PdPtI8 (space group Cmmm) / DFT-HSE06 / computed band gap: 0.00 eV
SnPb2Se3 (space group I4/mmm) / DFT-HSE06 (remark: doubtful: the step to a band edge, which was taken from another method's bands, may not hold here) / computed band gap: 0.00 eV [observed: SnPb2Se3 (alloy, Fm-3m): band gap = 0.1 eV (film, doped, 2 K, infrared Landau-level magneto-spectroscopy)]
IrNaS2 (space group P63/mmc) / r²SCAN+rVV10 / computed band gap: 1.21 eV
rocksaline MoMgN2, +2% biaxial strain in the (0001) plane, other dimensions held / HSE06@PBE / computed band gap: 0.99 eV